formula & space group & case & functional & remark & result & experimental value \\
\hline
LiF & Fm-3m & at 1.5 GPa & DFT (PBEsol) & - & atomic volume 8 Å3/atom & LiF (Fm-3m) at ambient pressure: volume 8.17 Å³/atom (diffraction) \\
rhombohedral TbBiTe3 & R-3m, No. 166 & - & r²SCAN+rVV10 & - & total (electronic + ionic) dielectric constant 36 & - \\
zincblende zinc telluride & - & (111)-plane biaxial strain: +1% & DFT (PBEsol) & - & atomic volume 28 Å3/atom & unstrained ZnTe (F-43m): volume 28.22 Å³/atom (diffraction) \\
La3V4O12 & Pmmm & no spin & DFT (PBE) & - & crystal density 5.95 g/cm^3; cohesive energy 6.62 eV atom⁻¹; electronic density of states at the Fermi level N(EF) 0.43 per eV per atom & - \\
tetragonal NaGaTe2 & I-42d, No. 122 & - & PBEsol+D3(BJ) & - & average electron effective mass 0.19 m0 & - \\
tetragonal yttrium dialuminide & I41/amd, No. 141 & - & DFT (PBE) & doubtful & mean density of states in a window of roughly ±0.4 eV centred on EF 0.521 states/eV per atom & - \\
hexagonal NaSnAs & P63mc, No. 186 & - & r²SCAN+rVV10 & - & crystal density 4.41 g/cm^3; energy relative to competing phases 16 meV atom⁻¹; cohesive energy 2.95 eV atom⁻¹ & - \\
tetragonal zinc diselenide & P-421m, No. 113 & - & r²SCAN+D4 & - & net spin moment 0.0 Bohr magnetons per atom & - \\
caesium silver antimony chloride double perovskite & Fm-3m, No. 225 & +3.6% biaxial strain in (111), no Poisson relaxation & DFT (r2SCAN) & - & average electron effective mass 0.36 m0 & - \\
CuMg3NiO5 & Cm & - & r²SCAN+U & - & theoretical electronic band gap 0.5 eV & - \\
tetragonal Nb4N5 & I4/m, No. 87 & - & DFT (PBE) & - & modulus of elasticity in shear 164 GPa; Young's modulus (Y) 409 GPa & - \\
KSr2BiTe4 & P4/mmm & - & DFT (r2SCAN) & - & crystal density 5.30 g/cm^3; energy relative to competing phases 149 meV atom⁻¹; cohesive energy 3.22 eV atom⁻¹; electronic density of states at the Fermi level N(EF) 0.21 per eV per atom & - \\
zinc-blende GaP & F-43m & at 4 GPa & DFT (PBEsol) & doubtful & Gruneisen gamma at 300 K 0.563 & GaP (F-43m) at ambient pressure: Grüneisen parameter 0.76 (high-temperature value, thermal expansion) \\
rhombohedral GeAs2Te4 & R-3m, No. 166 & - & optB86b-vdW & - & crystal density 6.26 g/cm^3; energy relative to competing phases 9 meV atom⁻¹ & density 6.26 g/cm³ (trigonal, X-ray density) \\
tetragonal Zr2TcCd & P4/mmm, No. 123 & - & linear response in r²SCAN & - & r2SCAN electron-phonon coupling strength 0.73 & - \\
cubic Laves phase LaRu2 & - & - & DFT (PBEsol) & - & atomic volume 18 Å3/atom & volume 19.05 Å³/atom (diffraction) \\
PdIn & Pm-3m & - & DFT (r2SCAN) & - & atomic volume 17 Å3/atom & - \\
tetragonal argentous oxide & P42/mmc, No. 131 & - & DFT (PBE) & - & crystal density 8.72 g/cm^3; energy relative to competing phases 112 meV atom⁻¹; cohesive energy 2.70 eV atom⁻¹; electronic density of states at the Fermi level N(EF) 0.29 per eV per atom & Ag2O (Pn-3m): cohesive energy 2.92 eV per atom (heats of formation); Ag2O (cubic, Pn-3m): density 7.22 g/cm³ (298 K) \\
(11-21)-oriented trigonal LiGdPt2P2 surface & P-3m1, No. 164 & - & RPBE & - & RPBE ΔE_ads(*N) -0.31 eV & - \\
monoclinic Ca4ZrO6 & C2/m, No. 12 & - & r²SCAN+rVV10 & - & crystal density 3.69 g/cm^3; energy relative to competing phases 77 meV atom⁻¹; cohesive energy 6.28 eV atom⁻¹ & - \\
tetragonal ZnInAlTe4 & I-4, No. 82 & - & r²SCAN+rVV10 & - & crystal density 5.35 g/cm^3; energy relative to competing phases 1 meV atom⁻¹; cohesive energy 3.10 eV atom⁻¹ & - \\
hexagonal NbCu & P63/mmc, No. 194 & - & MACE-MPA-0 (machine-learned potential) & - & ΔEf 0.6 eV atom⁻¹ & - \\
Hf2TiC3 & P-3m1 & on the lattice of Ta2TiC3 & DFT (PBEsol) & - & ρλ along the c-axis 23.72 10⁻¹⁶ Ω m² & - \\
MnPO3 & P-31m & - & r²SCAN+U & - & crystal density 3.61 g/cm^3 & - \\
c-boron monoarsenide & - & (111)-plane biaxial strain: +0.8% & DFT (PBEsol) & - & average electron effective mass 0.30 m0 & - \\
tetragonal Zr3SiO8 & I-42m, No. 121 & - & DFT (r2SCAN) & - & atomic volume 11 Å3/atom & - \\
trigonal NaSnTe & P-3m1, No. 164 & - & vdW-DF3-opt2 & - & atomic volume 37 Å3/atom & - \\
tetragonal HfMoC2 & P-4m2, No. 115 & - & DFT (PBEsol) & - & mean density of states in a window of roughly ±0.2 eV centred on EF 0.497 states/eV per atom; ⟨vF⟩ 3.941 10⁵ m/s & - \\
orthorhombic Bi(CO3)(OH) & P212121, No. 19 & - & hybrid DFT (HSE06) & - & ΔEf -1.3 eV atom⁻¹ & - \\
Mn2NiAuSn2 & P-4m2 & - & DFT (r2SCAN) & - & crystal density 8.70 g/cm^3; energy relative to competing phases 10 meV atom⁻¹; cohesive energy 3.74 eV atom⁻¹; electronic density of states at the Fermi level N(EF) 0.47 per eV per atom & - \\
orthorhombic Rb2SrF4 & Cmce, No. 64 & - & DFT (r2SCAN) & - & atomic volume 22 Å3/atom & - \\
(11-20)-oriented trigonal ordered Cd0.5Hg0.5S surface & P3m1, No. 156 & film 6.3 angstroms in thickness & DFT (PBE) & - & average nearest-neighbor distance ⟨dNN⟩ 2.500 Å; film thickness t from the outermost nuclear positions 4.488 Å; separation of the closest pair of atoms 2.460 Å & - \\